Compound  Symmetry  Case  Theory  Remark  Result  lab value
PX-phase lead titanate  -  at 15 GPa  hybrid DFT (HSE06)  -  calculated energy gap 2.78 eV  -
Ra(NH3)2(BH4)2  Pnc2  -  r²SCAN+rVV10  -  m_e* along a 0.55 mₑ; electron effective mass along b 0.56 mₑ; electron mass parallel to the c-axis 0.71 mₑ  -
BaMg2SeS2  Immm  -1.5% uniaxial strain along [001]  DFT (r2SCAN)  -  static dielectric constant 14.8  -
chalcopyrite silver gallium selenide  -  selenium antisite on the gallium site (Se_Ga)  r²SCAN with HSE06 band edges  -  number of unpaired electrons in the +1 charge state 0.00; number of unpaired electrons in the 0 charge state 1; number of unpaired electrons in the -1 charge state 0.00  -
Ag3SbTe4  Pmn21  -  r²SCAN+rVV10  -  ratio of bulk to shear moduli (K/G) 3.74; v_l 3.05 km/s; S-wave velocity V_S 1.35 km/s; average sound speed v_avg 1.53 km/s; Θ_D 143 K; minimum lattice thermal conductivity 0.32 W/(m·K)  -
Li3DySb2  P-3m1  native antimony interstitial (Sb_i)  hybrid DFT (HSE06)  further charges may be stable; 4f levels left out  (0/-1) defect level above the top of the valence band 0.00 eV; (0/-1) defect level below the bottom of the conduction band 0.12 eV  -
YSc3Ag4  P4/mmm  -  DFT (r2SCAN)  -  C11 113 GPa; C12 68.2 GPa; C13 69.2 GPa; C33 117 GPa; C44 40.9 GPa; C66 43.4 GPa  -
Ru7B3  P6_3mc  platinum-for-ruthenium substitution (Pt_Ru) (site 1 of 3), 1 in 28  DFT (r2SCAN)  -  energy of substitution 0.23 eV  -
ZrMo3S8  Imm2  -  r²SCAN+rVV10  doubtful: it includes the strain energy of another functional's geometry  formation enthalpy -1.12 eV per atom  -
BeTe(110)/ZrOS(110) heterojunction  -  -  r²SCAN+rVV10 with HSE06 band edges  -  valence band offset E_v(BeTe) − E_v(ZrOS) 2.85 eV; conduction band offset E_c(BeTe) − E_c(ZrOS) 1.75 eV  -
Cs2Ac2ZrSe6  C2/m  chromium-for-zirconium substitution (Cr_Zr), in the growth that favours it most  r²SCAN+rVV10 with HSE06 band edges  -  formation energy (E_F = E_g/2) 1.11 eV  -
Cu8Ge3  C2/m  -  DFT (r2SCAN)  -  intensity reflection coefficient at 450 nm 57 %; intensity reflection coefficient at 550 nm 67 %; intensity reflection coefficient at 633 nm 74 %; intensity reflection coefficient at 650 nm 75 %  -
LiCuPtO4  Imma  -  r²SCAN+U  -  Cu-projected spin moment magnitude from a calculation with spin-orbit coupling 0.48 μ_B; Pt-projected spin moment magnitude from a calculation with spin-orbit coupling 0.18 μ_B; net spin magnetisation including spin-orbit coupling 0.07 μB per formula unit  -
AgGe2Te4  P-42m  -  r²SCAN+rVV10  -  wavelength of the dip in reflectivity 480 nm; dip reflectivity R_dip 27 %  -
ordered CaHf0.5Zr0.5O3  P2_1/c  erbium-for-calcium substitution (Er_Ca)  r²SCAN with HSE06 band edges  further charges may be stable  emission FWHM at 300 K for hole capture in charge state 0 0.65 eV  -
Ti4CuZnC2  P-6m2  -  DFT (r2SCAN)  -  magnitude of C_Q(Zn) 31.5 MHz; highest Zn NQR frequency 9.45 MHz; principal component of the electric field gradient at the carbon site 0.16 ×10²¹ V/m²; quadrupole asymmetry parameter for carbon 0.00  -
Cs2RbScF6  Fm-3m  -  DFT (r2SCAN)  -  m*_DOS (electrons) 0.48 mₑ; N_C (300 K) 8.2e+18 per cm³; spacing of the two lowest CBs 0.25 eV; m_h 21 mₑ; m*_DOS,h 39 mₑ; hole effective density of states (Nv) at 300 K 6.1e+21 per cm³  -
P2Se5  C2/m  -  DFT-LDA  doubtful: it includes the strain energy of another functional's geometry  formation enthalpy 0.00 eV per atom  -
PdBi  P6_3/mmc  -  r²SCAN+rVV10  -  formation enthalpy -0.31 eV per atom  -
Cs2CoPt2Se4  Fmmm  -  r²SCAN+rVV10  -  shortest Co–Se bond length 2.36 Å; shortest Pt–Se bond length 2.47 Å; shortest Cs–Se bond length 3.62 Å  -
U2(PO4)3  Cc  -  r²SCAN+U  -  electron effective mass perpendicular to the bc plane 3.9 mₑ; electron mass parallel to the c-axis 4.2 mₑ; electron effective mass along b 4.3 mₑ  -
PtAu  P63/mmc  -  DFT (PBEsol)  -  intrinsic resistivity at 300 K 5.7 μΩ cm  Au0.5Pt0.5 (alloy): resistivity 43.5 μΩ cm (quenched single-phase solid solution, approximate maximum near 50% Au)
CaCu6O8  Fm-3m  -  DFT (r2SCAN)  -  wavelength of the dip in reflectivity 530 nm; dip reflectivity R_dip 19 %  -
Rb2CaYbSb2  P-4m2  -  hybrid DFT (HSE06)  -  calculated energy gap 1.89 eV  -
olivine-type NaTbGeO4  -  -  DFT (r2SCAN)  -  conduction-band effective mass 0.45 mₑ  -
Ca2Pd4AuSn3  P-4m2  -  DFT (r2SCAN)  -  G 10.2 GPa; Young's modulus E 29.3 GPa; Poisson ratio 0.44; density 8.19 g/cm3; bulk modulus −V(∂P/∂V) 70.7 GPa; universal anisotropy factor A_U 7.8  -
silica  P6_322  -1.6% uniaxial strain along [0001]  HSE06+BSE  -  binding energy of the first direct exciton 1.313 eV; BSE refractive index at 589 nm 1.502  unstrained SiO2 (quartz, P3121): refractive index 1.544 (optical frequencies); unstrained SiO2 (α-quartz, P3121): exciton binding energy 0.6 eV (single crystal, approximate, absorption edge minus first exciton peak)
Ta3Ca on amorphous SiO2  -  -  r²SCAN with HSE06 band edges  a learned potential made the glass; doubtful  Φ_Bp 6.138 eV  -
YPO4  Cmcm  -  hybrid DFT (HSE06)  -  calculated smallest direct gap 7.83 eV; calculated E_g (with SOC) 7.70 eV  YPO4 (I41/amd): optical gap 8.55 eV (powder, 7 K, exciton peak in VUV luminescence excitation spectrum)
Co2PtPdSi2  P4mm  -  DFT (r2SCAN)  -  lowest optical-branch frequency at the BZ center (negative for an imaginary mode) 100.5 cm⁻¹  -
ordered Cd0.25Zn0.75Se  Amm2  selenium vacancy (V_Se), site 2b at 0.5 0 0.86  r²SCAN+rVV10 with HSE06 band edges  -  ZPL energy for electron capture by the +2 charge state 1.22 eV; lattice reorganization energy λ (e⁻ capture, initial q = +2) 1.27 eV; mean phonon energy E_ph for capture of an electron by the +2 charge state 8 meV; lower-bound estimate of the Huang–Rhys parameter S for electron trapping in charge state +2 160.6; classical activation energy for non-radiative electron capture by a centre of charge +2 0.00 eV  -
Ba2LaSbO6  C2/m  -  DFT (r2SCAN)  -  average self-force constant of Ba 83 N/m; average self-force constant of La 234 N/m; average self-force constant of Sb 561 N/m; average self-force constant of O 159 N/m  -